First-principles data

Formula	Symmetry	Case	Theory	Remark	Result	experiment
Bi1 Sn1 Sr4	P4/mmm	-	r²SCAN	-	log moment slope with log volume 0.65; hydrostatic bulk modulus 27.4 GPa	-
As1 In1 Li4 O6	C2	In-on-Li antisite (In_Li), on the 2a site, fractional coordinates 0, 0.67, 0	HSE06	further charges may be stable	transition level above valence band (+2/+1) 3.96 eV; transition level below conduction band (+2/+1) 0.93 eV	-
Cu5Si (pentacopper silicide)	P-62m	-	r²SCAN	-	shear modulus 47.5 GPa; Young's modulus 130 GPa; Poisson ratio 0.37; density 8.31 g/cm³; hydrostatic bulk modulus 167 GPa; universal anisotropy index 0.89	Cu5Si (γ, β-Mn type, P4132): density 7.94 g/cm³
Fe1 Ni4	I4/m	-	r²SCAN	-	electrons per atom (filled shells, Fe 3d) 6.6; band centre from the Fermi level (filled shells, Fe 3d) -3.49 eV; electrons per atom (filled shells, Ni 3d) 8.8; band centre from the Fermi level (filled shells, Ni 3d) -2.38 eV	-
Ca1 Co1 F6 Fe1	P4_2nm	-	r2SCAN+U	-	Curie temperature 31 K; mean field temperature 50 K; Curie Weiss temperature -47 K; magnon bandwidth 8.6 meV; spin wave stiffness 97 meV Å²; exchange stiffness 0.33 pJ/m	-
Al2 Ni9 Ta1	P4/mmm	-	r²SCAN	-	interband ε2 (3 eV) 16; interband ε2 (5 eV) 7.8	-
As1 Ge1 Sc4 Te2	P2/m	-	r²SCAN	-	elastic Debye temperature 357.8 K	-
Rh3 Ru1	Pm-3m	-	r²SCAN	-	plasma frequency 8.90 eV; rms Fermi velocity 6.03 ×10⁵ m/s; resistivity times mean free path 3.93 ×10⁻¹⁶ Ω m²	-
Ag2 Au1 Mg2 Sc2 Zn1	P-4m2	-	r²SCAN	-	interband ε2 (3 eV) 9.1; interband ε2 (5 eV) 8.5	-
B2 Bi4 O9	P2_1/c	-	PBEsol	-	formation energy -1.71 eV/atom	-
SrAl4O7 (strontium dialuminate)	C2/c	-	r²SCAN	-	highest polar longitudinal frequency 1016 cm-1	-
Hf7 O16 Sr2	R-3	-	Boltzmann equation in r2SCAN	-	share of the lattice thermal conductivity that is tunnelling between modes at 300 K by the Boltzmann equation in r2SCAN 11.00 %; ratio of the best direction's lattice thermal conductivity to the worst's at 300 K by the Boltzmann equation in r2SCAN 1.23; lattice thermal conductivity in its worst direction at 300 K by the Boltzmann equation in r2SCAN 5.39 W/(m K); mean width of the phonons, as a share of their frequency, at 300 K by the Boltzmann equation in r2SCAN 2.40 %; mean lattice thermal conductivity in r2SCAN at 300 K 5.8 W/(m K)	-
Ag2 Na4 P1 Sb1	Amm2	-	r²SCAN	-	field gradient Vzz (P) -2.09 ×10²¹ V/m²; field gradient's asymmetry (P) 0.07	-
Ir3 Sc2 Zr1	P4/mmm	Ir-193 Mossbauer data	r²SCAN	-	mean isomer shift against Ir metal 1.26 mm/s	-
Nb2 P1	Pnma	-	r²SCAN	-	volume 15.8 Å³/atom	Nb2 P1 (Pmma): volume 15.89 Å³/atom (diffraction)
SrY2F8	C2/m	-	HSE06+BSE	-	binding energy of the lowest direct exciton 1.684 eV; energy of the lowest bright exciton 7.814 eV; onset of strong absorption (10 per μm) 7.973 eV; reflectance at 589 nm 5.745 %; refractive index at 589 nm 1.631; refractive index at 193 nm 1.855	-
Cs2Cu3O2Br	P-3m1	(01-13) surface	r2SCAN+rVV10	may be polar	surface energy 0.59 J/m2	-
Ag1 F6 Nb1	C2/m	-	r²SCAN	-	nearest neighbours (Nb–F) 1.91 Å; nearest neighbours (Ag–F) 2.42 Å	-
Co3 Fe5	P4/mmm	-	PBEsol	-	electron phonon coupling lambda (carriers by spin, minority) 0.20; transport electron phonon coupling (carriers by spin, minority) 0.23	-
TbVO4 (terbium orthovanadate)	I4_1/amd	-	PBE0	-	elastic constant C33 331 GPa; elastic constant C44 49.7 GPa; elastic constant C66 17.7 GPa	C66 13.1 GPa
ordered ZnTe0.25Se0.75	P-43m	-	HSE06 with spin-orbit coupling	-	excess of the least direct gap over the band gap by HSE06 with spin-orbit coupling 0.00 eV; narrowing of HSE06's band gap by spin-orbit coupling 0.20 eV	-
C8H8OS	P2_1/c	-	r2SCAN+rVV10	-	quadrupole coupling size (S) 31.1 MHz; highest NQR line (S) 17.9 MHz	-
RbAu(IO3)4	C2	at 600 K	r²SCAN	-	median free path (heat carriers) 5.6 nm; median speed (heat carriers) 1.6 km/s; median lifetime (heat carriers) 3.3 ps	-
ordered Ge0.3Si0.7	R3m	-	r²SCAN	-	lowest optical phonon at the zone centre (negative if imaginary) 65.96 cm⁻¹	-